compound  symmetry  observed  theory  result
AsP  P2/m  -  HSE06  computed Eg (monolayer) 1.53 eV
Gd1 Li1 Se3 Sr1  C2/m, No. 12  -  r²SCAN+rVV10  ΔHf -2.1 eV atom⁻¹
C6H16AuBF4N4  C2/c, No. 15  volume 9.34 Å³/atom (90 K, diffraction)  r²SCAN+rVV10  volume 9 A^3/atom
Nb3 P1  I-4, No. 82  -  r2SCAN  color coordinate L* 81; color coordinate a* 0.00; b* 2; CIE 1976 a,b chroma 2